{"compound": "CdO", "space_group": "R3m, #160", "system": "-1% uniaxial strain along [0001]", "method": "PBEsol", "remark": "without LO-TO splitting", "highest Γ-point phonon frequency [cm⁻¹]": 443, "experiment": "unstrained CdO (rocksalt, Fm-3m): highest zone-centre phonon = 262 cm⁻¹ (infrared measurements)"}
{"compound": "BaP₂TeO₈", "space_group": "R32, #155", "method": "r2SCAN", "electric field gradient Vzz at Ba [×10²¹ V/m²]": 11.8, "EFG asymmetry parameter η at the Ba site": 0.00, "magnitude of the Ba quadrupole coupling constant [MHz]": 67.3, "maximum barium nuclear quadrupole resonance (NQR) frequency [MHz]": 33.6, "electric field gradient Vzz at P [×10²¹ V/m²]": -2.50, "EFG asymmetry parameter η at the P site": 0.00}
{"compound": "Mg₂InN", "space_group": "P6₃/mmc, #194", "method": "r2SCAN", "G [GPa]": 22.8, "elastic modulus (E) [GPa]": 61.2, "Poisson ratio (ν)": 0.35, "ρ_calc [g cm⁻³]": 4.34, "bulk modulus −V(∂P/∂V) [GPa]": 62.9, "universal elastic anisotropy index": 15}
{"compound": "CaY₄Se₅", "space_group": "I4/m, #87", "method": "r2SCAN", "partial DOS of Ca 3d states at EF per eV and Ca atom": 0.30, "partial DOS of Y 4d states at EF per eV and Y atom": 0.84, "partial DOS of Se 4p states at EF per eV and Se atom": 0.072}